DFT results

Pb₆ScK₂ [P3̄m1] by r2SCAN => D_calc 7.67 g cm⁻³, energy above the convex hull of competing phases 121 meV per atom, atomization energy per atom 2.71 eV per atom, DOS(EF) 0.62 per eV per atom
ordered RuGe₀.₅Si₀.₅ [P4/mmm] by r2SCAN (remark: without LO-TO splitting) => highest optical phonon frequency at Γ 406 cm⁻¹
Co2Ge3S3 [R-3] by r2SCAN => εd of occupied Co states -2.44 eV
BN [P6̄m2] by HSE03 => calculated minimum direct band gap 5.573 eV [experimental value: BN (hexagonal (layered), P63/mmc): smallest direct gap = 6.42 eV (film, 300 K, photocurrent excitation spectroscopy)]
Mg3Se8 [R-3] by r2SCAN => smallest eigenvalue of the plasma frequency tensor 1.93 eV, solar absorptivity of a planar surface 76 %, visible light transmission (VLT) at 200 nm film thickness 15 %, spectral reflectance at 633 nm 19 %, LSPR quality factor −ε′/ε″ (λ = 633 nm) 0.00, polarised reflectance contrast ΔR at 633 nm 1 points
SrNiSn3 [I4mm] by r2SCAN => D_calc 6.80 g cm⁻³, energy above the convex hull of competing phases 7 meV per atom, atomization energy per atom 3.69 eV per atom, DOS(EF) 0.34 per eV per atom
AgC₄N₃ [Ima2] by r2SCAN+D4 (remark: without LO-TO splitting) => highest optical phonon frequency at Γ 2303 cm⁻¹
rutile GeO₂ [P4₂/mnm], (100) surface, 6.7-Å-thick slab by WC => calculated minimum direct band gap 2.138 eV [experimental value: bulk GeO2 (rutile, P42/mnm): band gap = 4.68 eV]
CrLa₂BaS₅ [I4/mcm] by PBE => D_calc 4.75 g cm⁻³, energy above the convex hull of competing phases 54 meV per atom, atomization energy per atom 5.11 eV per atom, DOS(EF) 0.67 per eV per atom
B2 RuTi by PBEsol => V/N 14.1 Å^3/atom [experimental value: volume = 14.42 Å³/atom (diffraction)]
InMo [Pm-3m] by r2SCAN => B0 161 GPa
Sn₃Li₂O₇ [C2/m], gap: HSE06, wavelength: 589, thickness: 500 by r2SCAN+rVV10 with independent particles and HSE06's gap, at 589 nm => refractive index at 589 nm (for photon energies below the direct gap) 1.88, birefringence at 589 nm (if below the direct band gap) 0.120
TlMnSe2 [C2/m] by r2SCAN => calculated lowest direct bandgap 0.25 eV
AlCu₃S₃ [P3̄1m] by HSE06 => E_f -0.51 eV per atom
La6CuZn [P4/mmm] by r2SCAN => calculated E_gap 0.00 eV
ordered InOCl₀.₅Br₀.₅ [Pmm2], freestanding sheet, 1-layer slab by PET-MAD-S 1.6+D3(BJ) (machine-learned potential) => cleavage energy Ecl 0.23 J m-2